Computed values

scheelite-type LuVO4 (I41/a) by GW (G0W0@r2SCAN) -> theoretical band gap 4.53 eV; vs expt.: LuVO4 (I41/amd): band gap = 3.8 eV (single crystal)
marcasite FeS2, -1.5% uniaxial strain along [001] by HSE06 -> theoretical band gap 2.05 eV
K2PdBr4 (#123), +3% uniaxial strain along [001] by SCAN -> theoretical band gap 1.53 eV; vs expt.: unstrained K2PdBr4 (P4/mmm): optical gap = 1.82 eV (single crystal, 8 K, optical absorption)
AlBN2 (#156), (11-20)-oriented surface, 5.7 Å film by vdW-DF-cx -> theoretical band gap 2.40 eV
BaMg2(SO4)3 (#167) by DD-r2SCANH with spin-orbit coupling -> theoretical band gap 9.85 eV
InAl2P2As (I-4m2) by HSE06@PBE -> theoretical band gap 2.17 eV
Na2Te (#225), -3% uniaxial strain along [001], other dimensions held by LDA -> theoretical band gap 1.99 eV
Li2LaAgP2 (#156) by HSE06 -> theoretical band gap 0.84 eV
Mo2RuB2 (#58) by r2SCAN -> theoretical band gap 0.00 eV
In5GaAl4As2Sb8 (C2) by PBE0@PBE -> theoretical band gap 1.38 eV
YCuOSe (P4/nmm) by r2SCAN+rVV10 -> theoretical band gap 1.78 eV; vs expt.: optical gap = 2.58 eV (polycrystal, bulk)
Cd5Se4Te (#119), on the lattice of Hg5Se4Te by HSE06 -> theoretical band gap 1.26 eV; vs expt.: CdSe0.8Te0.2 (alloy, P63mc): band gap = 1.56 eV (film, optical absorption)
CsCuHfS3 (Cmcm) by HSE06 -> theoretical band gap 1.67 eV; vs expt.: band gap = 1.7 eV (powder, diffuse reflectance)
B1 SrSe by HSE06 -> theoretical band gap 3.06 eV; vs expt.: band gap = 3.81 eV (NaCl type, single crystal, 2 K, indirect, X conduction band to Γ valence band)
MnCoTe2 (#51), -1% biaxial strain in the (001) plane by PBEsol -> theoretical band gap 0.00 eV
Ga2B4O9 (#12) by r2SCAN -> theoretical band gap 5.25 eV
smithsonite (ZnCO3) (#167), at 10 GPa by PBEsol -> theoretical band gap 3.77 eV
KCuTe2 (#129) by LDA -> theoretical band gap 0.00 eV
SbOBr (Pmn21) by HSE06 -> theoretical band gap 2.71 eV
berndtite (SnS2) (#164), at 3 GPa by HSE06@PBE -> theoretical band gap 1.69 eV; vs expt.: SnS2 (2H polytype, hexagonal layered, P-3m1) at ambient pressure: band gap = 2.25 eV (single crystal, 300 K, FTIR optical absorption)
BaPdF4 (I4/mcm), -0.75% biaxial strain in the (110) plane by RPBE -> theoretical band gap 1.24 eV
In2Se3 (P21/m) by r2SCAN -> theoretical band gap 1.15 eV; vs expt.: In2Se3 (phase not stated): band gap = 1.3 eV
NiB (#63), -3.6% biaxial strain in the (100) plane by PBEsol -> theoretical band gap 0.00 eV; vs expt.: unstrained NiB (Cmcm): band gap = 0 eV (metallic, no gap)
Cs2SnI2Br4 (#44) by HSE06 -> theoretical band gap 1.37 eV; vs expt.: Cs2SnI2Br4 (alloy, Fm-3m): band gap = 1.63 eV (film, from diffuse reflectance spectra)